Calculated properties

Within r2SCAN+rVV10, MnSnS2 (C2/c) is found to have a magnetization M of 0.00 Bohr magnetons per atom. trigonal FeZrI$_{6}$ (P$\bar{3}$1m) was studied in r2SCAN+U+rVV10, where its magnetization M equals 0.00 Bohr magnetons per atom. Ba3IrO6 (P63/mmc) was studied in r²SCAN (remark: the magnetic order is undecided), where its magnetization M equals 0.00 Bohr magnetons per atom. Within GGA-PBEsol, L12 PtNi$_{3}$ (Pm$\bar{3}$m) (ferromagnetic) is found to have a magnetization M of 0.62 Bohr magnetons per atom. As measured, PtNi3 (Cu3Au type (L1_2), ordered, Pm-3m) has a saturation moment per atom of 0.38 μB (annealed, ordered; extrapolated to 0 K). UOCl2 (Pbam) was studied in r2SCAN+U, where its magnetization M equals 0.50 Bohr magnetons per atom. monoclinic FeLa$_{2}$TiO$_{6}$ (P2$_{1}$/c) was studied in r2SCAN+rVV10, where its magnetization M equals 0.40 Bohr magnetons per atom. double perovskite NaLa$_{2}$IrO$_{6}$ was studied in r²SCAN, where its magnetization M equals 0.00 Bohr magnetons per atom. SrCeAuTeSe2 (C2/m) was studied in r2SCAN+rVV10, where its magnetization M equals 0.00 Bohr magnetons per atom. Within r²SCAN, Zr4V3CrAs4 (P21/m) is found to have a magnetization M of 0.00 Bohr magnetons per atom. Within r2SCAN+U, tetragonal Sr$_{2}$YCoO$_{6}$ (I4/mmm) is found to have a magnetization M of 0.00 Bohr magnetons per atom. triclinic lithium ditungstate (P$\bar{1}$) was studied in r2SCAN+U, where its magnetization M equals 0.00 Bohr magnetons per atom. Within MS2, trippkeite (copper(II) metaarsenite) is found to have a magnetization M of 0.14 Bohr magnetons per atom. In the lab, it shows a net moment of 0.15 μB/atom (at 1.85 K, by SQUID magnetometry, on randomly oriented crystals).